First-principles data

MoPbLi$_{2}$Cl$_{8}$ in P-1 by r2SCAN+U+rVV10 → electron effective mass m$_{n}$* (density of states) 4.7 m_0, N$_{C}$ (300 K) 2.6e+20 cm⁻³, gap to the next-higher conduction band in the same spin channel 1.24 eV, m$_{h}$* 2.0 m_0, m$_{h}$* (DOS) 3.6 m_0, hole effective density of states (Nv) at 300 K 1.7e+20 cm⁻³
C$_{20}$H$_{24}$CuN$_{2}$O$_{4}$ in P-1 by r2SCAN+rVV10 → electron effective mass m$_{n}$* (density of states) 10 m_0, N$_{C}$ (300 K) 8e+20 cm⁻³, gap to the next-higher conduction band in the same spin channel 0.43 eV, absolute energy difference between the majority- and minority-spin conduction band edges 0.42 eV, m$_{h}$* 5.9 m_0, m$_{h}$* (DOS) 7.1 m_0
Rb2NaDyCl6 in Fm-3m by r2SCAN+rVV10 → electron effective mass m$_{n}$* (density of states) 4.0 m_0, N$_{C}$ (300 K) 2e+20 cm⁻³, splitting between the lowest and second-lowest conduction bands 0.00 eV, m$_{h}$* 2.2 m_0, m$_{h}$* (DOS) 8.7 m_0, hole effective density of states (Nv) at 300 K 6.4e+20 cm⁻³
Rb2HgAuCl6 in C2/m by r2SCAN+rVV10 → electron effective mass m$_{n}$* (density of states) 4.6 m_0, N$_{C}$ (300 K) 2.5e+20 cm⁻³, gap to the next-higher conduction band in the same spin channel 1.50 eV, m$_{h}$* 2.7 m_0, m$_{h}$* (DOS) 5.3 m_0, hole effective density of states (Nv) at 300 K 3.1e+20 cm⁻³
KCsTe$_{5}$ in Cm by r2SCAN+rVV10 → electron effective mass m$_{n}$* (density of states) 1.3 m_0, N$_{C}$ (300 K) 3.6e+19 cm⁻³, splitting between the lowest and second-lowest conduction bands 0.56 eV, m$_{h}$* 0.37 m_0, m$_{h}$* (DOS) 0.42 m_0, hole effective density of states (Nv) at 300 K 6.9e+18 cm⁻³
IrCdBr$_{6}$ in C2/m by r2SCAN+rVV10 → electron effective mass m$_{n}$* (density of states) 7.0 m_0, N$_{C}$ (300 K) 4.6e+20 cm⁻³, gap to the next-higher conduction band in the same spin channel 1.73 eV, m$_{h}$* 6.8 m_0, m$_{h}$* (DOS) 6.2 m_0, hole effective density of states (Nv) at 300 K 3.9e+20 cm⁻³
RhCuNa$_{2}$Cl$_{6}$ in R3 by r2SCAN → electron effective mass m$_{n}$* (density of states) 3.4 m_0, N$_{C}$ (300 K) 1.6e+20 cm⁻³, splitting between the lowest and second-lowest conduction bands 0.81 eV, m$_{h}$* 1.9 m_0, m$_{h}$* (DOS) 6.3 m_0, hole effective density of states (Nv) at 300 K 4e+20 cm⁻³
ZnMnLa$_{2}$As$_{2}$O$_{2}$ in P-4m2 by r2SCAN → electron effective mass m$_{n}$* (density of states) 1.4 m_0, N$_{C}$ (300 K) 4.3e+19 cm⁻³, gap to the next-higher conduction band in the same spin channel 0.11 eV, m$_{h}$* 1.3 m_0, m$_{h}$* (DOS) 3.3 m_0, hole effective density of states (Nv) at 300 K 1.5e+20 cm⁻³
BaLi$_{3}$NaB$_{6}$O$_{12}$ in R-3 by r2SCAN → electron effective mass m$_{n}$* (density of states) 0.64 m_0, N$_{C}$ (300 K) 1.3e+19 cm⁻³, splitting between the lowest and second-lowest conduction bands 0.84 eV, m$_{h}$* 6.8 m_0, m$_{h}$* (DOS) 8.0 m_0, hole effective density of states (Nv) at 300 K 5.7e+20 cm⁻³
TlPdF6 in P-1 by r2SCAN → electron effective mass m$_{n}$* (density of states) 2.2 m_0, N$_{C}$ (300 K) 8e+19 cm⁻³, gap to the next-higher conduction band in the same spin channel 0.53 eV, m$_{h}$* 15 m_0, m$_{h}$* (DOS) 13 m_0, hole effective density of states (Nv) at 300 K 1.1e+21 cm⁻³
Na2YIO6 in P21/c by r2SCAN → electron effective mass m$_{n}$* (density of states) 0.96 m_0, N$_{C}$ (300 K) 2.4e+19 cm⁻³, splitting between the lowest and second-lowest conduction bands 0.00 eV, m$_{h}$* 9.4 m_0, m$_{h}$* (DOS) 21 m_0, hole effective density of states (Nv) at 300 K 2.4e+21 cm⁻³
TiCaS$_{3}$ in P1 by r2SCAN → electron effective mass m$_{n}$* (density of states) 2.4 m_0, N$_{C}$ (300 K) 9.5e+19 cm⁻³, splitting between the lowest and second-lowest conduction bands 0.68 eV, m$_{h}$* 1.9 m_0, m$_{h}$* (DOS) 2.9 m_0, hole effective density of states (Nv) at 300 K 1.2e+20 cm⁻³
Ba5Sb2 in C2/c by r2SCAN+rVV10 → electron effective mass m$_{n}$* (density of states) 2.1 m_0, N$_{C}$ (300 K) 7.8e+19 cm⁻³, gap to the next-higher conduction band in the same spin channel 0.00 eV, absolute energy difference between the majority- and minority-spin conduction band edges 0.03 eV, m$_{h}$* 1.4 m_0, m$_{h}$* (DOS) 1.9 m_0
C$_{4}$H$_{9}$Br$_{3}$FMnN in P2$_{1}$ by r2SCAN+rVV10 → electron effective mass m$_{n}$* (density of states) 11 m_0, N$_{C}$ (300 K) 9.2e+20 cm⁻³, gap to the next-higher conduction band in the same spin channel 0.01 eV, m$_{h}$* 6.5 m_0, m$_{h}$* (DOS) 7.1 m_0, hole effective density of states (Nv) at 300 K 4.7e+20 cm⁻³
Mo$_{2}$FeS$_{4}$ in C2/c by r2SCAN → electron effective mass m$_{n}$* (density of states) 4.0 m_0, N$_{C}$ (300 K) 2e+20 cm⁻³, gap to the next-higher conduction band in the same spin channel 0.00 eV, m$_{h}$* 1.6 m_0, m$_{h}$* (DOS) 1.6 m_0, hole effective density of states (Nv) at 300 K 5.2e+19 cm⁻³
Na2CaV4O12 in P4/nbm by r2SCAN → electron effective mass m$_{n}$* (density of states) 21 m_0, N$_{C}$ (300 K) 2.4e+21 cm⁻³, splitting between the lowest and second-lowest conduction bands 0.00 eV, m$_{h}$* 4.4 m_0, m$_{h}$* (DOS) 5.1 m_0, hole effective density of states (Nv) at 300 K 2.9e+20 cm⁻³
CoAu$_{3}$(NH$_{3}$)$_{6}$(CN)$_{6}$·2H$_{2}$O in P-1 by r2SCAN+rVV10 → electron effective mass m$_{n}$* (density of states) 4.2 m_0, N$_{C}$ (300 K) 2.2e+20 cm⁻³, splitting between the lowest and second-lowest conduction bands 0.06 eV, m$_{h}$* 3.8 m_0, m$_{h}$* (DOS) 4.2 m_0, hole effective density of states (Nv) at 300 K 2.2e+20 cm⁻³
VHfF$_{6}$ in C2/m by r2SCAN+U → electron effective mass m$_{n}$* (density of states) 1.5 m_0, N$_{C}$ (300 K) 4.8e+19 cm⁻³, gap to the next-higher conduction band in the same spin channel 0.01 eV, m$_{h}$* 19 m_0, m$_{h}$* (DOS) 25 m_0, hole effective density of states (Nv) at 300 K 3.1e+21 cm⁻³
SnCuYSeS$_{2}$ in Cmcm by r2SCAN → electron effective mass m$_{n}$* (density of states) 1.8 m_0, N$_{C}$ (300 K) 5.9e+19 cm⁻³, splitting between the lowest and second-lowest conduction bands 0.20 eV, m$_{h}$* 1.3 m_0, m$_{h}$* (DOS) 2.7 m_0, hole effective density of states (Nv) at 300 K 1.1e+20 cm⁻³
Rb$_{5}$(HF$_{2}$)F$_{4}$·2H$_{2}$O in Pccn by r2SCAN → electron effective mass m$_{n}$* (density of states) 0.52 m_0, N$_{C}$ (300 K) 9.3e+18 cm⁻³, splitting between the lowest and second-lowest conduction bands 0.70 eV, m$_{h}$* 44 m_0, m$_{h}$* (DOS) 17 m_0, hole effective density of states (Nv) at 300 K 1.7e+21 cm⁻³
fergusonite NbSmO$_{4}$ by r2SCAN → electron effective mass m$_{n}$* (density of states) 2.5 m_0, N$_{C}$ (300 K) 9.7e+19 cm⁻³, splitting between the lowest and second-lowest conduction bands 0.03 eV, m$_{h}$* 2.1 m_0, m$_{h}$* (DOS) 2.7 m_0, hole effective density of states (Nv) at 300 K 1.1e+20 cm⁻³
Cd$_{2}$SrRb$_{3}$Br$_{9}$ in P-3m1 by r2SCAN+rVV10 → electron effective mass m$_{n}$* (density of states) 0.30 m_0, N$_{C}$ (300 K) 4.2e+18 cm⁻³, splitting between the lowest and second-lowest conduction bands 2.08 eV, m$_{h}$* 2.0 m_0, m$_{h}$* (DOS) 7.9 m_0, hole effective density of states (Nv) at 300 K 5.6e+20 cm⁻³
CuSbS$_{2}$ in Cc by r2SCAN → electron effective mass m$_{n}$* (density of states) 2.0 m_0, N$_{C}$ (300 K) 7e+19 cm⁻³, splitting between the lowest and second-lowest conduction bands 0.26 eV, m$_{h}$* 1.9 m_0, m$_{h}$* (DOS) 3.1 m_0, hole effective density of states (Nv) at 300 K 1.4e+20 cm⁻³
GeS in P2$_{1}$/m by r2SCAN+rVV10 → electron effective mass m$_{n}$* (density of states) 0.28 m_0, N$_{C}$ (300 K) 3.7e+18 cm⁻³, splitting between the lowest and second-lowest conduction bands 1.19 eV, m$_{h}$* 0.22 m_0, m$_{h}$* (DOS) 0.38 m_0, hole effective density of states (Nv) at 300 K 5.8e+18 cm⁻³; vs experiment: GeS (orthorhombic layered, Pnma): hole mass = 2.44 m_e (along c, 77 K, ARPES)